Simulation summary

* tetragonal B2AlP2As (I-4m2, tetragonal): MN15-L electron effective mass m* 0.38 mₑ
* monoclinic MgGeF6·6H2O (P21/c, monoclinic): r²SCAN+rVV10 number of electrons in occupied 1s states per H atom 0.3, hydrogen 1s band centre (filled states only, valence band top at zero) -6.00 eV, number of electrons in occupied 2p states per F atom 5.6, fluorine 2p band centre (filled states only, valence band top at zero) -2.77 eV
* CaBi2O4 (C2/c): DFT-HSE06 theoretical bandgap energy 3.67 eV
* hexagonal GdRu3B2 (P6/mmm, hexagonal): DFT-r2SCAN logarithmic volume derivative of the magnetic moment 0.73, bulk modulus under hydrostatic loading 229 GPa
* (11-20) rhombohedral AlSnS2 surface (R-3m, rhombohedral), 6.9 Å thick layer: HISS electronic DOS in a window of about ±0.2 eV centered on the Fermi energy 0.168 states/eV per atom
* (10-14) rhombohedral U2SbTe surface (R-3m, rhombohedral): DFT-r2SCAN DFT-r2SCAN adsorption energy of atomic nitrogen -0.56 eV
* monoclinic NiPt (Cm, monoclinic): r²SCAN + SOC magnetocrystalline anisotropy constant 2.41 MJ/m³, magnetocrystalline energy 0.40 meV per magnetic atom, anisotropy field 11 T, magnetic hardness parameter κ 3.19, theoretical maximum energy product 59 kJ/m³, spin contribution to the magnetization 0.55 T [observed: Ni0.5Pt0.5 (alloy, Fm-3m): saturation moment per atom = 0.22 μB (average moment per atom)]
* rhombohedral RbAsF6 (rubidium hexafluoroarsenate(V)) (R-3m, rhombohedral): r²SCAN shifted to the HSE06 gap E_onset (direct absorption, α = 1/μm) 8.89 eV, theoretical offset of the absorption onset above the band gap 0.71 eV, E_onset (direct absorption, α = 10/μm) 9.16 eV, direct absorption coefficient at 589 nm 0.00 per μm, photovoltaic efficiency limit of a 0.5 μm film from direct optical transitions 0.0 %
* Zn2SnSiP4 (I-4): DFT-r2SCAN max. phonon frequency 476 1/cm, highest LO phonon frequency at Γ 475 1/cm, mean phonon frequency 253 1/cm, Debye characteristic temperature from the first moment of the phonon spectrum 485 K, widest gap in the phonon density of states 66 1/cm, vibrational zero-point energy 47.0 meV per atom
* orthorhombic Ba4InGe3 (Pmm2, orthorhombic): DFT-r2SCAN elastic constant C44 16.0 GPa, elastic constant C55 12.6 GPa, elastic constant C66 33.2 GPa
* tetragonal CaAu2Si2 (P4/nmm, tetragonal): DFT-r2SCAN principal component of the electric field gradient at the calcium site 1.00 ×10²¹ V/m², asymmetry parameter of the electric field gradient at Ca 0.00, absolute value of the nuclear quadrupole coupling constant of calcium 0.984 MHz, position of the highest-frequency peak in the calcium NQR spectrum 0.211 MHz
* tetragonal NbV3Ru4 (P4/mmm, tetragonal): DFT-r2SCAN K_0 252 GPa
* monoclinic NaLiPr2Te4 (P2/m, monoclinic): r²SCAN+rVV10 electron m* at 8° relative to the c axis 0.39 mₑ, electron effective mass along the b axis 0.40 mₑ, electron effective mass at 8° from the normal to the bc plane 0.51 mₑ
* YCu6Au6 (Immm): DFT-r2SCAN mean Bader charge on yttrium atoms 1.91 e, mean Bader charge on copper atoms 0.20 e, mean Bader charge on gold atoms -0.52 e
* Ag4Au4Te (I4/mmm): DFT-r2SCAN Fermi-level DOS projected onto Ag 4d orbitals (per eV per Ag atom) 0.045, Fermi-level DOS projected onto Au 5d orbitals (per eV per Au atom) 0.088, Fermi-level DOS projected onto Te 5s orbitals (per eV per Te atom) 0.029, Fermi-level DOS projected onto Te 5p orbitals (per eV per Te atom) 0.44
* monoclinic OsAsSe (P21/c, monoclinic): DFT-HSE06 electron effective mass m* 1.31 mₑ
* kyanite (Al2SiO5) (P-1, triclinic): PET-MAD-S 1.6 (machine-learned potential) atomic volume 9.2 A^3/atom [observed: volume = 9.13 Å³/atom (diffraction)]
* orthorhombic BaCu2CoSe4 (Ama2, orthorhombic), for T = 300 K: DFT-r2SCAN median mean free path (MFP) of heat-conducting phonons 26 nm, median group velocity of heat-carrying phonons 1.5 km s⁻¹, median τ_ph (heat carriers) 14 ps
* monoclinic NaCuSiS3 (Cc, monoclinic): DFT-r2SCAN net magnetic moment μ 0.00 μB per atom
* β-CoGa, +1% uniaxial strain parallel to [001]: DFT (LDA) (remark: without LO-TO splitting) top zone-centre optical mode 251 1/cm
* orthorhombic MoCo5 (Cmmm, orthorhombic), same cell size and shape as FeCo5: DFT-r2SCAN v_L (polycrystal) 6.460 km s⁻¹, polycrystalline transverse sound velocity 3.481 km s⁻¹, elastic-constant Debye temperature T_D 520.5 K
* Pb0.056Cd0.944Se (P63mc, hexagonal), substitutionally disordered alloy: r²SCAN+rVV10 E_mix 13.7 meV per atom, Ω (regular solution model) 0.523 eV per shared site, density 5.67 g/cc, volume in excess of the Vegard's law prediction -0.1 %
* orthorhombic NbV4W3 (Pmmm, orthorhombic): DFT-r2SCAN elastic constant C11 336 GPa, elastic constant C12 189 GPa, elastic constant C13 180 GPa, elastic constant C22 282 GPa, elastic constant C23 231 GPa, elastic constant C33 292 GPa
* orthorhombic NaYSiO4 (sodium yttrium orthosilicate) (Pnma, orthorhombic): r²SCAN+U, at the ground state's structure estimated depth of the Ce³⁺ 5d level below the conduction band edge 0.28 eV